PBEsol+DMFT run on NbO (Pm3̄m), +6.75% [001]/[110] shear strain finished: Sommerfeld constant = 2.892 mJ/(mol K²) [experiment: unstrained NbO (ordered defect NaCl, Pm-3m): Sommerfeld coefficient = 2.48 mJ/(mol K²)]
PBEsol+DMFT run on In₂PdBr₄Cl₂ (I4/mmm), -1% uniaxial deformation along [001] finished: Sommerfeld constant = 2.439 mJ/(mol K²)
PBEsol+DMFT run on Mn₂TaHf (P4/mmm) finished: Sommerfeld constant = 11.540 mJ/(mol K²)
PBEsol+DMFT run on Pt₂VS₄Te₂ (C2/m) finished: Sommerfeld constant = 87.138 mJ/(mol K²)
PBEsol+DMFT run on TiScNa₂S₄ (P2/m) finished: Sommerfeld constant = 26.816 mJ/(mol K²)
PBEsol+DMFT run on VZr₂S₄Te₂ (Cm) finished: Sommerfeld constant = 39.510 mJ/(mol K²)
PBEsol+DMFT run on Co₃Mo (Pmmn) finished: Sommerfeld constant = 22.392 mJ/(mol K²)
PBEsol+DMFT run on FeSi (Pm-3m), -2% biaxial strain in the (111) plane finished: Sommerfeld constant = 1.888 mJ/(mol K²) [experiment: FeSi (cubic, P213): Sommerfeld coefficient = 5.1 mJ/(mol K²) (linear term below 0.1 K, from defect-induced carriers)]
PBEsol+DMFT run on (101̄0) Rh₃La₂Ge surface (P6₃/mmc), thickness t = 9.7 Å finished: Sommerfeld constant = 11.466 mJ/(mol K²)
PBEsol+DMFT run on Cr2Zn (I4/mmm) (remark: not the ground state) finished: Sommerfeld constant = 6.135 mJ/(mol K²)
PBEsol+DMFT run on PtNi2 (Cmcm) finished: Sommerfeld constant = 33.87 mJ/(mol K²)
PBEsol+DMFT run on Mn₂Sc (Fd3̄m) finished: Sommerfeld constant = 15.960 mJ/(mol K²)
PBEsol+DMFT run on L10 VIr (P4/mmm) finished: Sommerfeld constant = 6.378 mJ/(mol K²)
PBEsol+DMFT run on Co₅Ag₃ (Pmm2) finished: Sommerfeld constant = 253.84 mJ/(mol K²)
PBEsol+DMFT run on B20 NiSi (P213) finished: Sommerfeld constant = 1.370 mJ/(mol K²) [experiment: NiSi (Pnma): Sommerfeld coefficient = 1.73 mJ/(mol K²)]
PBEsol+DMFT run on RuCo (R3̄m), at 9 GPa finished: Sommerfeld constant = 9.186 mJ/(mol K²)